DFT results

tetragonal hafnium cobalt zinc boride (Hf2Co5ZnB2) (P4/mbm, #127) was studied in r²SCAN, where its DOS at EF equals 0.22 per eV per atom.
trigonal TlSiS3 (P-31m, #162) was studied in PET-OMAD-S+D3(BJ) (machine-learned potential) (remark: without LO-TO splitting), where its highest-frequency Γ mode without LO–TO splitting equals 540 cm⁻¹.
Within r²SCAN, Hf4Cu2AsP (Pm) is found to have a volume-normalized absorption cross section of a small nanosphere in water (400–700 nm) of 13 μm²/μm³ and a volume-normalized absorption cross section of a small nanosphere in water (700–1350 nm) of 7.8 μm²/μm³.
tetragonal Co9Si4B2 (I-42m, #121) was studied in r²SCAN, where its bulk modulus B equals 238 GPa.
Within r²SCAN, tetragonal intermetallic PaPt6In (P4/mmm, #123) is found to have an enthalpy of formation of -0.81 eV per atom.
rhombohedral intermetallic Ta3Nb3GaPt (R3, #146) (1 + 1 superlattice) was studied in r²SCAN, where its density of electronic states g(E) within roughly 0.4 eV on either side of the Fermi level equals 1.082 states/eV per atom.
Within r²SCAN, orthorhombic scandium aluminum oxide (Sc3AlO6) (Cmc21, #36) (remark: signs depend on the cell's orientation) is found to have an ionic contribution to the Pockels coefficient r33 of 1.39 pm/V, an ionic contribution to the Pockels coefficient r23 of -0.77 pm/V, an ionic contribution to the Pockels coefficient r51 of -0.52 pm/V, an ionic contribution to the Pockels coefficient r13 of -0.25 pm/V and an ionic contribution to the Pockels coefficient r42 of -0.05 pm/V.
cubic Cs2NaAlF6 (Fm-3m) (+1% biaxial strain in the (001) plane) was studied in LDA, where its volume per atom equals 14.9 Å³/atom. Measurements on unstrained Cs2NaAlF6 (R-3m) find a volume of 16.46 Å³/atom (diffraction).
Within LDA, tetragonal intermetallic IrNiCuAl3 (P4mm, #99) is found to have an enthalpy of formation of -0.67 eV per atom.
tetragonal intermetallic Sr2Ag4In3Al (P-4m2, #115) was studied in r²SCAN, where its volume-normalized absorption cross section of a small nanosphere in water (400–700 nm) equals 34 μm²/μm³ and its volume-normalized absorption cross section of a small nanosphere in water (700–1350 nm) equals 4.1 μm²/μm³.
rhombohedral tantalum cobalt silicide (Ta6Co6Si) (R-3m, #166) was studied in r²SCAN, where its rigidity modulus equals 79 GPa and its E equals 210 GPa.
monoclinic lanthanum chromium tantalum nitride (La2CrTaN5) (P21, #4) was studied in r²SCAN, where its energy separation to the next valence band of the same spin equals 0.00 eV.
tetragonal intermetallic TaBe12 (I4/mmm, #139) was studied in r²SCAN, where its ωp equals 4.75 eV, its rms band velocity at the Fermi level equals 6.37 ×10⁵ m/s, its figure of merit ρ0λ equals 16.6 ×10⁻¹⁶ Ω m², its plasma frequency along the direction where it is lowest equals 4.28 eV, its maximum Drude plasma frequency equals 5.57 eV and its product of bulk resistivity and mean free path (ρ0λ) along the optimal axis equals 11.7 ×10⁻¹⁶ Ω m².
A Ba substitutional on Sr (next to 4 Ag and 3 Ga) in monoclinic intermetallic Sr2AgGa (P21/m, #11) (1 in 16) was studied in PBEsol, where its energy of substitution equals 0.08 eV.
Within r²SCAN, rhombohedral Rb2Zr(IO3)6 (R-3, #148) is found to have an rms vibrational amplitude of rubidium along a single axis at T = 0 K of 0.053 angstrom, an rms vibrational amplitude of zirconium along a single axis at T = 0 K of 0.037 angstrom, an rms vibrational amplitude of iodine along a single axis at T = 0 K of 0.037 angstrom and an rms vibrational amplitude of oxygen along a single axis at T = 0 K of 0.068 angstrom.
Within r2SCAN+rVV10, monoclinic barium strontium calcium sulfide (Ba2SrCaS4) (P2/m, #10) (at 300 K) is found to have a κL of 4.7 W/(m K), an isotopically pure lattice thermal conductivity of 4.7 W/(m K), a lattice contribution to the thermal conductivity with 100 nm grains of 2.6 W/(m K), a thermal diffusivity of the lattice of 3.4 mm²/s, a constant-volume heat capacity of 1.37 MJ/(m³ K) and a heat-capacity-weighted anharmonic phonon linewidth as a percentage of frequency of 1.8.
Within MS1, monoclinic PbCd3Se2S2 (C2, #5) is found to have a ΔE_mix vs. I-42m PbCd3Se4 and I-42m PbCd3S4 of -1.351 meV per atom.
Within r2SCAN+rVV10, the monoclinic intermetallic K2Pt2Sn(11-1) surface (C2/c, #15) is found to have a surface energy γ of 0.57 J/m^2.
Within r2SCAN+rVV10, LaYSe3 (Pnma) is found to have an average on-site IFC (La) of 116 N/m, an average on-site IFC (Y) of 106 N/m and an average on-site IFC (Se) of 94 N/m.
Sr2Sb2O7 (Imma) was studied in r²SCAN, where its pressure dependence ∂νi/∂P of the highest-frequency vibration equals 7.6 cm-1/GPa, its mode Grüneisen parameter γ(ω_max) equals 1.46, its minimum mode Grüneisen parameter for frequencies at or above 50 cm-1 equals 0.1 and its incompressibility equals 149 GPa.
Within SOGGA, neutral interstitial Zn in rhombohedral intermetallic YCo2Zn (R3m, #160) (32-atom cell) is found to have a density of electronic states g(E) within roughly 0.4 eV on either side of the Fermi level of 0.981 states/eV per atom, an electron spin polarization in an energy window around EF of -32.84 %, a net spin magnetic moment per cell of 17.42 μB and a largest local spin magnetic moment μ_spin of 1.342 μB.
Within r2SCAN+U, trigonal bismuth copper titanium oxide (Bi2Cu9Ti12O36) (P-3, #147) is found to have a minimum titanium–oxygen bond distance d_min of 1.88 angstrom, a minimum copper–oxygen bond distance d_min of 1.95 angstrom and a minimum bismuth–oxygen bond distance d_min of 2.37 angstrom.
Within HSE06, monoclinic In3Al2Sb3As2 (Cm, #8) is found to have an a-axis length of 14.56 angstrom, a unit-cell edge length b of 4.385 angstrom, a c-axis lattice parameter of 10.69 angstrom, a density of 5.103 g/cm^3, a mean nearest-neighbour (NN) spacing of 2.588 angstrom and an angle β between the conventional lattice vectors a and c of 119.4 °.
Ir3Te8 (R-3) was studied in r2SCAN+rVV10, where its ε2^inter(0.5 eV) equals 1.2, its ε2^inter(0.75 eV) equals 4.0, its ε2^inter(1 eV) equals 10, its ε2^inter(1.25 eV) equals 11, its ε2^inter(1.5 eV) equals 15 and its ε2^inter(2 eV) equals 19.
Within OFR2, Sc3PtAu2 (P4/mmm) is found to have a density of electronic states g(E) within roughly 0.2 eV on either side of the Fermi level of 0.641 states/eV per atom.
Within r2SCAN+rVV10, a-In2O3–HfO2 (66.7 mol% In2O3, 33.3 mol% HfO2) (remark: a learned potential made the glass; this method failed its lab check; its conductivities tend to be low) is found to have a κAF at 300 K of 0.784 W/(m K) and a thermal diffusivity a (T = 300 K) of 0.317 mm²/s.
orthorhombic scandium zirconium germanide (ScZrGe2) (Amm2, #38) was studied in r²SCAN, where its Ge–Ge nearest-neighbor distance equals 2.66 angstrom, its minimum scandium–germanium bond distance d_min equals 2.73 angstrom and its minimum zirconium–germanium bond distance d_min equals 2.76 angstrom.
Within r²SCAN, orthorhombic intermetallic Cr5Ga (Cmmm, #65) is found to have a principal EFG component Vzz at the Ga site of 0.42 ×10²¹ V/m², a quadrupole asymmetry parameter for gallium of 0.67, an unsigned quadrupole coupling constant (QCC) of Ga of 1.75 MHz and a highest zero-field quadrupole resonance frequency of the Ga nuclei of 0.935 MHz.
Within r²SCAN, rhombohedral sodium platinum oxide (NaPtO3) (R-3, #148) is found to have a mean atoms-in-molecules (AIM) charge on Na of 0.89 e, a mean atoms-in-molecules (AIM) charge on Pt of 1.81 e and a mean atoms-in-molecules (AIM) charge on O of -0.90 e.
Within r²SCAN, Mg5CdO6 (C2/m) (at 300 K) is found to have a cubic anharmonicity of the forces at classical thermal amplitudes as a percentage of the harmonic term of 14 and a percentage of the inverse lifetime of heat-carrying phonons due to four-phonon collisions of 7.
orthorhombic intermetallic Y2NiZn5 (Cmcm, #63) was studied in r²SCAN, where its minimum nickel–zinc bond distance d_min equals 2.41 angstrom, its Zn–Zn nearest-neighbor distance equals 2.48 angstrom, its minimum yttrium–nickel bond distance d_min equals 2.95 angstrom and its minimum yttrium–zinc bond distance d_min equals 2.96 angstrom.
orthorhombic intermetallic La4Ir2Au (Pnma, #62) was studied in r²SCAN, where its density of states at the Fermi level with spin-orbit coupling equals 0.62 per eV per atom.